orthorhombic RbBiTi2O6 [Amm2] was studied in DFT (LDA), where its static dielectric constant equals 27.1.
Within r2SCAN+D4, ScTeBr [P21/m] is found to have a magnetic moment of 0.00 μB/atom.
orthorhombic TaMo [Cmmm] (biaxially strained by +1.5% in the (100) plane) was studied in DFT-PBE, where its lowest optical phonon at the zone centre (negative if imaginary) equals 162.6 cm⁻¹.
Within HSE06+D3, triclinic Tl2Hg3Se3S [P-1] is found to have a volume of 26.1 Å³/atom.
Within DFT-PBE, hexagonal Cs6NaBiTe [P-6] is found to have a density of 3.38 g/cm³ and a cohesive energy of 1.63 eV/atom.
cubic TaWNb2 [Fm-3m] was studied in PET-MAD-S 1.6 (machine-learned potential), where its lowest optical phonon at the zone centre (negative if imaginary) equals 107.5 cm⁻¹.
As measured, unstrained CaF2 (fluorite, Fm-3m) has a smallest direct gap of 11.7 eV (single crystal, Γ15-Γ1 interband transition, above exciton peak, reflection spectra). Within HSE06@PBE, cubic CaF2 [Fm-3m] (biaxially strained by +2% in the (111) plane) is found to have a calculated smallest direct gap of 9.633 eV.
Within HSE06@PBE, beta-NaFeO2-type ZnGeN2(100) (film thickness 5.4 Å) is found to have a surface ionization energy of 6.57 eV.
Within DFT (r2SCAN), RbMnSb2 [P4/nmm] is found to have a density of 4.82 g/cm³, a cohesive energy of 2.63 eV/atom and a states at Fermi level of 0.358 per eV per atom.
A 2D form of trigonal PtS2 [P-3m1] (3L) was studied in PBE+D3(BJ), where its cleavage energy equals 0.62 J/m2.
Within DFT (r2SCAN), monoclinic Zr5PtP [Cc] is found to have a magnetic moment of 0.00 μB/atom.
NaCuTiF7 [C2/c] was studied in a learned potential, which relaxed it where DFT didn't, where its volume, as a learned potential alone relaxes it equals 14.30 Å³ per atom, its formation energy, as a learned potential alone relaxes it equals -2.934 eV per atom and its energy above rivals, as a learned potential alone relaxes it equals 17 meV per atom.
rhombohedral GeBr2 [R-3m] was studied in hybrid DFT (HSE06), where its calculated band gap equals 2.96 eV.
orthorhombic KSrNi4As4 [Cmmm] was studied in r2SCAN+rVV10, where its volume equals 18.5 Å³/atom.
MgZn2SSe2 [I-4m2] was studied in PET-OMAD-S (machine-learned potential) (remark: without LO-TO splitting), where its highest zone-center phonon equals 334 cm-1.
WS2 doped to 10^17.1 cm⁻³ with tantalum, grown at 600 °C in 10^−3.5 bar of hydrogen with the anion chemical potential a fraction 0.3 of the way from the anion-poor to the anion-rich limit, and subsequently annealed at 425 °C was studied in VASP (PBEsol with hybrid band edges) (remark: hydrogen from H2 or its compound with the anion, whichever gives it the lower chemical potential; an upper limit), where its log10 of the compensating charge per cm³ equals 12.
In the lab, PdSb2 (Pa-3) shows a volume of 22.51 Å³/atom (diffraction). pyrite-type PdSb2 was studied in DFT-PBE, where its volume equals 23.6 Å³/atom.
Within DFT (r2SCAN), trigonal ErAlWO6 [P312] is found to have a formation energy of -3.10 eV/atom.
trigonal NbPb4Se2 [P3m1] was studied in r2SCAN+rVV10, where its volume equals 26.9 Å³/atom.
orthorhombic TaFeSi [Pnma] (transition: Néel) was studied in PBE force theorem, mean field, where its mean-field Néel temperature by the force theorem equals 475 K.
Within r2SCAN+rVV10, cubic NiI2 [Fd-3m] is found to have a volume of 28.9 Å³/atom.
Ag5Pb2O6 [P-31m] was studied in DFT (r2SCAN), where its spin polarisation of the current, negative for the minority spin equals 0.0 %, its lowest plasma frequency of any direction equals 1.96 eV, its highest plasma frequency of any direction equals 2.64 eV, its resistivity times mean free path equals 49.7 10⁻¹⁶ Ω m², its resistivity times mean free path, along the best axis equals 42.1 10⁻¹⁶ Ω m² and its resistivity times mean free path, along the worst axis equals 78.3 10⁻¹⁶ Ω m².
Measurements on Na2SeO4 (orthorhombic, Fddd) find a density of 3.213 g/cm³. tetragonal Na2SeO4 [I-42d] was studied in DFT-PBE, where its density equals 2.77 g/cm³, its energy above competing phases equals 19 meV/atom and its cohesive energy equals 3.81 eV/atom.
cubic NbC [Fm-3m] (cell parameters taken from HfC) was studied in DFT-PBEsol, where its density of states within about 0.2 eV of the Fermi level equals 0.408 states/eV per atom and its mean Fermi velocity equals 7.479 10⁵ m/s.